Computed values

tetragonal TiAl2Ru3 intermetallic (space group P4/mmm) by PBE → V/N 13.9 A^3/atom
anatase (TiO2) by LDA → V/N 11.1 A^3/atom [experiment: volume 11.36 Å³/atom (diffraction)]
orthorhombic Li3PO2S2 (space group Pca21) by r²SCAN → V/N 13.9 A^3/atom
orthorhombic cerium iridium boride (CeIr2B2) (space group Fddd) by r²SCAN → V/N 15.1 A^3/atom [experiment: volume 15.02 Å³/atom (diffraction)]
rhombohedral PbGeF6 (space group R-3m) by r²SCAN → V/N 12.8 A^3/atom
blue gold (AuIn2) by PBEsol+D3(BJ) → V/N 22.2 A^3/atom [experiment: volume 22.91 Å³/atom (diffraction)]
YSi2 (space group P6/mmm) by LDA → V/N 18.1 A^3/atom [experiment: volume 17.53 Å³/atom (diffraction)]
hexagonal Cs3Se2Cl (space group P-62m) by HSEsol → V/N 43.7 A^3/atom
orthorhombic magnesium indium zirconium nitride (MgIn2ZrN4) (space group Pmn21) by r²SCAN → V/N 14.8 A^3/atom
Hf2WB6 (space group R-3m) by PBE → V/N 9.5 A^3/atom
trigonal TiAgGa2 intermetallic (space group P3m1) by PBEsol → V/N 16.6 A^3/atom
orthorhombic tin antimonide (Sn4Sb3) (space group Cmmm) by r2SCAN+rVV10 → V/N 28.5 A^3/atom